DFT results

Ba3Ga2Al3 (space group P63/mmc) was studied in DFT-r2SCAN, where its room-temperature resistivity equals 96.0 micro-ohm cm.

Sc4SiSb (space group C2/c) was studied in DFT-r2SCAN, where its minimum Sc–Si interatomic distance equals 2.77 Å and its minimum Sc–Sb interatomic distance equals 2.99 Å.

KAuBr2Cl2 (space group C2/c) was studied in r²SCAN+rVV10, where its volume equals 28.4 Å³/atom.

Ac3Ta2N5S2 (space group I4/mmm) was studied in DFT-r2SCAN, where its effective mass of electrons equals 0.21 m_0.

Within rSCAN, FeNiAs (space group P-62m) is found to have a DOS near EF (about ±0.2 eV) of 0.544 states/eV per atom, a spin polarization near EF of -21.15 % and a maximum atom-resolved spin moment of 2.824 μ_B.

SeO2 (space group P42/mbc) was studied in r²SCAN+rVV10, where its magnetic moment per atom equals 0.00 μB per atom.

melt-quenched amorphous Cu0.72Nb0.28 was studied in DFT-r2SCAN (remark: a learned potential made the glass; the alloy has partly unmixed; this method failed its lab check), where its total thermal conductivity k (100 K) equals 2.56 W/m·K, its total thermal conductivity k (150 K) equals 3.63 W/m·K, its total thermal conductivity k (200 K) equals 4.64 W/m·K, its total thermal conductivity k (250 K) equals 5.64 W/m·K, its total thermal conductivity k (400 K) equals 8.64 W/m·K and its total thermal conductivity k (500 K) equals 10.6 W/m·K.

A native O interstitial in Pr2(HPO3)3·H2O (space group P21/c) was studied in DD-RSH-CAM (remark: 4f levels left out), where its double acceptor level (-/2-) above Ev equals 5.77 eV and its double acceptor level (-/2-) below Ec equals 4.04 eV.

Within DFT-PBEsol, RuIrGa2 (space group P4/mmm) is found to have a room-temperature resistivity of 5.8 micro-ohm cm.

Y2Co15Ni2 (space group R-3m) was studied in DFT-r2SCAN, where its average Y Bader charge equals 1.71 e, its average Co Bader charge equals -0.20 e and its average Ni Bader charge equals -0.21 e.

Within DFT-r2SCAN, La3O4Br (space group P4/mmm) is found to have a minimum optical phonon frequency ω_min at the Γ point (imaginary modes negative) of 30.39 cm⁻¹, an average high-frequency dielectric constant of 4.076, a long-wavelength refractive index n∞ averaged over polarisation directions of 2.019 and a double refraction (ne − no) of -0.156.

Within OFR2, RbMoSeO6 (space group P312) (uniaxial strain ε = +1% along [11-20]) is found to have a volume of 15.7 Å³/atom.

ZrTaTi2Si4 (space group Pm) was studied in DFT-PBEsol, where its Debye temperature from elastic constants equals 528.8 K.

Within DFT-r2SCAN, W7Mo (space group R-3m) is found to have an interband part of Im ε(ω) at a photon energy of 0.5 eV of 18, an interband part of Im ε(ω) at a photon energy of 0.75 eV of 27, an interband part of Im ε(ω) at a photon energy of 1 eV of 20, an interband part of Im ε(ω) at a photon energy of 1.25 eV of 17, an interband part of Im ε(ω) at a photon energy of 1.5 eV of 19 and an interband part of Im ε(ω) at a photon energy of 2 eV of 26.

FrMgBr3 (space group P63/mmc) was studied in r²SCAN+rVV10, where its energy separation between the two highest valence bands equals 0.10 eV.

Within HSE06+SOC, Sr3Al2Sn2 (space group Immm) is found to have an intrinsic Saa(300 K) of -10 uV/K, an intrinsic Saa(600 K) of -19 uV/K, an intrinsic Saa(900 K) of -25 uV/K, a Seebeck coefficient Sb of the undoped material at 600 K of 13 uV/K and a Seebeck coefficient Sb of the undoped material at 900 K of 15 uV/K.

Within HSE06+D3(BJ), Sb2SnSe5 (space group P1) (-2.4% biaxial strain in the (001) plane) is found to have a calculated direct band gap of 2.175 eV.

Na2(SH)Br (space group P21/m) was studied in DFT-HSE06, where its calculated electronic band gap equals 4.49 eV.

Ba2MnSe2F2 (space group P-4m2) was studied in r²SCAN and HSE06, where its elastic modulus c11 equals 94.8 GPa, its elastic modulus c12 equals 25.2 GPa, its elastic modulus c13 equals 39.1 GPa, its elastic modulus c33 equals 60.5 GPa, its elastic modulus c44 equals 33.4 GPa and its elastic modulus c66 equals 21.1 GPa.

A (10-12)-oriented surface of LaYCu2Si2 (space group P-3m1) (Si termination above Cu) was studied in DFT-r2SCAN, where its azimuthally averaged tensile surface stress equals 1.3 N/m.

A neutral Al vacancy in InAlSb2 (space group I-42d) (Al-rich regime) was studied in r²SCAN+rVV10, where its formation energy before geometry optimization equals 3.31 eV.

KAgPuCl6 (space group P-31c) was studied in r²SCAN+U, where its volume equals 31.5 Å³/atom.

Within DFT-r2SCAN, MnInAlS4 (space group I-4) is found to have an elastic modulus c16 of 3.1 GPa.

TlInS2 (space group R-3m) was studied in DFT-r2SCAN, where its volume equals 24.2 Å³/atom. As measured, it has a volume of 23.39 Å³/atom (diffraction).